| compound | space group | system | functional | remark | calculated band gap [eV] | observed |
|---|---|---|---|---|---|---|
| Re3Ba5O15Cl | No. 185 | - | HSE06 | - | 4.12 | - |
| RhLa3NTe | No. 11 | - | HSE06 | - | 0.00 | - |
| NbCs2Cl4F2 | No. 139 | - | HSE06 | - | 2.57 | - |
| RbNa2Bi | Fm-3m | (110) surface, 11.3 Å film | HISS | - | 0.55 | - |
| Zn4Au5Pd | No. 123 | - | r2SCAN | - | 0.00 | - |
| Mg2TiO4 | P-3m1 | on the lattice of Mg2SiO4 | HSE06 | - | 6.16 | - |
| NaCl-type ruthenium monohydride | - | - | HSE06+D3 | - | 0.00 | - |
| Pa2SBr2 | No. 166 | - | HSE06 | - | 0.00 | - |
| Cd3MnMg4S4Te4 | No. 8 | - | TPSSh | - | 2.11 | - |
| 1T-platinum ditelluride | - | -1% (0001) biaxial strain | revTPSS | - | 0.00 | PtTe2 (layered 1T, P-3m1): band gap = 0.5 eV (monolayer, scanning tunneling spectroscopy) |
| FeMnS2 | No. 115 | - | rVV10 | doubtful | 0.00 | - |
| CrFe3Pt12 | P4/mmm | - | r2SCAN | - | 0.00 | - |
| NaCuZrSe3 | Pnma | - | HSE06 | - | 1.04 | optical gap = 1.0 eV (at an unstated temperature, by diffuse reflectance, on a powder) |
| AgH4WNTe4 | No. 82 | - | LDA | - | 0.54 | - |
| Co3ErB2 | No. 191 | - | r2SCAN | 4f levels left out | 0.00 | - |
| Rh3Se4 | No. 12 | - | r2SCAN | - | 0.00 | - |
| ZrSeS | No. 156 | - | HSE06 | - | 1.41 | ZrSeS (alloy, P-3m1): band gap = 1.32 eV (optical absorption) |
| C30H34 | No. 2 | - | r2SCAN+rVV10 | - | 1.70 | - |
| copper germanium sulphide | No. 44 | - | HSEsol | doubtful | 0.77 | Cu2GeS3 (Cc): band gap = 1.59 eV (exciton photoluminescence) |
| Sr7PdSc16Se32 | P-1 | - | HSEsol | - | 0.98 | - |
| CrScSr2O6 | No. 12 | - | HSE06 | - | 1.37 | - |
| TaEu3As3O | No. 62 | - | r2SCAN+rVV10 | - | 0.00 | - |
| hexagonal actinium(III) oxide | - | external pressure of 8 GPa | HSE06 | - | 5.29 | - |
| copper metagermanate | No. 12 | atomically thin sheet, 2-layer-thick film | LDA | not the ground state; doubtful: the run may have ended in a false, metastable or unconverged electronic or spin state | 0.00 | bulk CuGeO3 (Pmma): optical gap = 3.5 eV (roughly, at an unstated temperature, from the absorption edge) |